Simulation summary

Crystal; Symmetry; Case; Functional; Remark; Result; lab value
Lu6B4O22C4; P2_1/c; compare: mixture; PBEsol against the same mixture; -; PBEsol decomposition energy ΔE_decomp (compound minus competing-phase mixture) 66 meV per atom; -
Ho2S3; Immm; -; r2SCAN+rVV10; -; cell volume per atom 25.3 Å3/atom; -
Ir3Zr; P6_3/mmc; -; PBE; -; density of states within about 0.2 eV of the Fermi energy 0.683 states/eV per atom; -
VAgK2Se4; Fddd; -; r2SCAN+rVV10; -; heat of formation -0.99 eV per atom; -
tetraphosphorus trisulfide; R3m; -; r2SCAN+rVV10; -; cell volume per atom 24.1 Å3/atom; P4S3 (Pnma): volume = 24.29 Å³/atom (diffraction)
NiMnO3H; Cmc2_1; -; a test of r2SCAN+U's magnetic order (no splitting calculated); -; mean AM spin splitting at the HSE06 level 0.000 eV; -
indium monoiodide; Cmcm; at 2 GPa; GLLB-SC; -; orientationally averaged effective hole mass (harmonic average) 0.148 mₑ; -
ordered HgMo2Te1.5Se2.5; Pm; -; r2SCAN+rVV10; -; total magnetic moment per atom 0.00 μB per atom; -
potassium bromoplatinite; P4/mmm; under biaxial strain of +2% in the (001) plane; PBEsol; doubtful; orientationally averaged effective hole mass (harmonic average) 3.542 mₑ; -
ZrHfCSi; P4/mmm; -; r2SCAN; -; "C13 63.40 GPa; C33 332.3 GPa; C44 75.79 GPa; Poisson's ratio ν_H in the Hill approximation 0.240; polycrystalline longitudinal sound velocity 6.000 km s⁻¹; polycrystalline transverse sound velocity 3.510 km s⁻¹"; -
zinc-blende cadmium(II) telluride; F-43m; under biaxial strain of +2.4% in the (001) plane; PBEsol; -; "orientationally averaged effective hole mass (harmonic average) 0.118 mₑ; G_H 14.04 GPa; Hill-averaged Young's modulus 37.55 GPa; total energy per atom referenced to zero strain 4.516 meV per atom; mean in-plane stress (negative in compression) 0.897 GPa"; "CdTe (F-43m): Young's modulus = 38.1 GPa (literature aggregate value); unstrained CdTe (F-43m): shear modulus = 14.2 GPa; unstrained CdTe (zincblende, F-43m): hole mass = 0.66 m_e"
ordered CsPbI0.5Br2.5; I4/mmm; -; PBE; -; cell volume per atom 44.7 Å3/atom; -
cubic strontium nickelate; -; -; r2SCAN; -; "density 5.89 g/cm³; cohesive energy E_c 4.74 eV per atom; total DOS at the Fermi energy 0.84 per eV per atom"; -
ZnTiZr2; Fm-3m; -; PBE; -; "density 6.30 g/cm³; decomposition energy (negative if stable) 113 meV per atom; cohesive energy E_c 4.73 eV per atom; total DOS at the Fermi energy 1.00 per eV per atom"; -
Ag3CuI4; P-43m; -; PET-OMAD-S (machine-learned potential); -; heat of formation -0.28 eV per atom; -
AlBP2; P3m1; uniaxial strain ∥ [1-100]: -3%; PET-OMat-S (machine-learned potential); -; "total energy per atom referenced to zero strain 7.092 meV per atom; uniaxial normal stress (compression negative) -4.566 GPa"; -